Calculated properties

At the DFT-HSE06 level, the As–Si complex (As_Si–Siᵢ) in diamond cubic elemental silicon (Fd3̄m) shows an E_b (positive = bound) for As_Si• + Siᵢ•• → (As_Si-Siᵢ)••• of -0.74 eV and an E_b (positive = bound) for As_Si• + Siᵢ× → (As_Si-Siᵢ)• of 0.26 eV.
At the MACE-MPA-0 (machine-learned potential) level, ordered Ga₀.₅Al₁.₅PBi (R3m) (-0.75% equibiaxial strain in (0001)) (remark: without LO-TO splitting) shows a highest optical phonon frequency at Γ of 414 cm⁻¹.
According to DFT-r2SCAN, orthorhombic yttrium tungstate has a calculated direct band gap of 5.15 eV and a calculated energy gap including spin-orbit interaction of 5.07 eV.
At the DFT-r2SCAN level, Ca2RhB10 (Pbam) shows an E_form of -0.46 eV atom⁻¹.
According to DFT-r2SCAN, Sc₄FeSb (C2/c) has a density of states at the Fermi energy including spin-orbit interaction of 0.56 per eV per atom.
At the r²SCAN+rVV10 level, Ba₂ZrMnO₆ (Fm3̄m) (remark: not the ground state) shows an E_form of -3.18 eV atom⁻¹.
At the DFT-r2SCAN level, Cu3N (Pm-3m) shows a thermal expansion contribution to the band gap temperature coefficient at 300 K of 0.02 meV/K, a thermal-expansion term of the zero-point band-gap renormalisation of 23 meV and a thermal expansion contribution to the band gap renormalization at 300 K (including zero-point expansion) of 23 meV.
According to r²SCAN+SOC, La2CaAl (P4/mmm) has a calculated E_gap of 0.00 eV.
At the r²SCAN+U+rVV10 level, KCaMnCl₅ (C2/c) shows a magnetization of 0.25 T.
According to r²SCAN+rVV10, Tl₅Te₃ (I4/mcm) has a Drude plasma frequency of 2.39 eV, a square root of the mean-square Fermi velocity of 4.85 ×10⁵ m/s, a ρλ of 45.4 ×10⁻¹⁶ Ω m², a minimum plasma frequency of 1.90 eV, a ħω_p (max) of 3.15 eV and a ρλ product along the best axis of 31.2 ×10⁻¹⁶ Ω m².
At the DFT-r2SCAN level, Y₂NbIr₃ (P6₃/mmc) shows a N_4d(E_F) of Y in states/(eV·Y atom) of 0.55, a N_4d(E_F) of Nb in states/(eV·Nb atom) of 0.92 and a N_5d(E_F) of Ir in states/(eV·Ir atom) of 0.44.
According to DFT-HSE06, Al on Ga's site next to In on Ga's site in β-Ga2O3 (C2/m) (remark: shallow levels aren't counted) has a charge state with the lowest formation energy at every E_F in the gap of 0 e.
At the r²SCAN+SOC level, free carriers (electrons) in TlHgCl₃ (Pnma) shows a maximum PF/τ at 300 K of 8.7 ×10¹⁰ W/(m K² s), a maximum PF/τ at 600 K of 16 ×10¹⁰ W/(m K² s) and a maximum PF/τ at 900 K of 19 ×10¹⁰ W/(m K² s).
According to r²SCAN shifted to the HSE06 gap, CaBi₂TiO₆ (R3) has an ordinary refractive index at 589 nm of 2.47 and an index of refraction along c at a wavelength of 589 nm of 2.34.
At the DFT-r2SCAN level, Sc3GaN (Pm-3m) (remark: metallic, and in good metals electrons carry most of the heat) shows a Wiedemann–Franz electronic thermal conductivity at 300 K of 33 W m-1 K-1, a Pugh ratio (K/G) of 1.25, a longitudinal speed of sound of 7.51 km/s, a transverse acoustic velocity of 4.67 km/s, an average sound velocity of 5.15 km/s, a θ_D of 600 K and a κ_L,min of 1.4 W m-1 K-1.
At the DFT-r2SCAN level, Ca₂In₃Si₂ (C2/m) shows an imaginary part of the interband dielectric function at 0.5 eV of 85, an imaginary part of the interband dielectric function at 0.75 eV of 40, an imaginary part of the interband dielectric function at 1 eV of 33, an imaginary part of the interband dielectric function at 1.25 eV of 32, an imaginary part of the interband dielectric function at 1.5 eV of 30 and an imaginary part of the interband dielectric function at 2 eV of 22.
According to DFT-r2SCAN, Co₃AsO₈ (R3̄m) (5 GPa) (remark: doubtful: the average over energy may be far from the value at the Fermi level itself, and can even change the other way) has a near-Fermi-level density of states (DOS, window half-width ≈ 0.4 eV) of 0.504 states/eV per atom.
According to r²SCAN+rVV10, Cs₂LiAlBr₆ (Fm3̄m) has a 5p orbital population per Cs atom (occupied states) of 6.0, an occupied Cs 5p band centre relative to the VBM of -6.48 eV, a 3p orbital population per Al atom (occupied states) of 1.6, a 4p orbital population per Br atom (occupied states) of 5.6 and an occupied Br 4p band centre relative to the VBM of -1.48 eV.
At the DFT-r2SCAN level, TaNi₂Ir (Amm2) shows a mean atoms-in-molecules (AIM) basin volume for Ta of 12.1 Å³, a mean atoms-in-molecules (AIM) basin volume for Ni of 11.6 Å³ and a mean atoms-in-molecules (AIM) basin volume for Ir of 17.1 Å³.
At the DD-r²SCANH with spin-orbit coupling level, Ba3Ge4P6 (P21/m) shows a minimum direct energy gap less the fundamental gap with the dielectric-dependent hybrid DD-r²SCANH of 0.02 eV.
According to DFT-r2SCAN, Li4Ce3YSe8 (R-3m) has a calculated E_gap of 0.70 eV.
At the r²SCAN+rVV10 level, RbCuThS₃ (Cmcm) shows an E_hull of 0.0 meV atom⁻¹, a cohesive energy (E_coh) of 5.12 eV atom⁻¹, a D_calc of 5.14 g cm⁻³ and a ΔE_f with SOC of -1.692 eV atom⁻¹.
At the DFT-r2SCAN level, MnFe4Al3 (P4/mmm) shows a relative change in magnetic moment per unit volumetric strain, (dM/M)/(dV/V) of 0.96 and a bulk modulus −V(∂P/∂V) of 123 GPa.
According to DFT-PBEsol, BaGe₇N₁₀ (Pc) has an E_form of -0.26 eV atom⁻¹.
At the DFT-HSE06 level, orthorhombic antiperovskite Ba₃SiO shows a calculated E_gap of 0.69 eV. Experiment gives Ba3SiO (Pnma) a band gap of 0.62 eV (orthorhombic inverse perovskite, ceramic, 300 K, diffuse reflectance).
At the r²SCAN+U level, Sr₂MnNpO₆ (P2₁/c) shows an absolute local spin moment on Mn including SOC of 4.10 Bohr magnetons, an absolute local spin moment on Np including SOC of 1.20 Bohr magnetons and a total spin magnetic moment with spin-orbit coupling of 5.93 μB per formula unit.
At the DFT-r2SCAN level, LaGaOS2 (Pbcm) (gap: G0W0, wavelength: 589, thickness: 500) shows a calculated E_P at the smallest direct gap of 0.33 eV.
At the DFT-HSE06 level, ZnNiSi₂O₆ (C2/c) shows an optical dielectric constant of 3.04, a refraction index of 1.74, a Δn of 0.043, a below-bandgap Fresnel reflectance of 0.074 and an electronic dipole polarizability of 10.4 Å³ per formula unit.
According to DFT-r2SCAN, a (202̄1) slab of BaAu₅ (P6/mmm) has a surface energy of 0.71 J/m².
According to DFT-r2SCAN, magnesium sulphide (R3m) has a Fröhlich α (electrons) of 0.906, an electron polaron binding energy of 49 meV, a polaron mass for electrons of 0.33 mₑ, a Fröhlich polaron coupling constant for holes of 2.10, a polaron binding energy E_p (holes) of 116 meV and a polaronic hole mass of 2.4 mₑ.
According to SOGGA11, LiBSe₂ (I4̄2d) has an electron effective mass of 0.37 mₑ.
At the DFT-r2SCAN level, SmAgAs₂ (Pnma) shows an electric field gradient V_zz at Ag of 0.13 ×10²¹ V/m² and a η of the EFG at Ag of 0.42.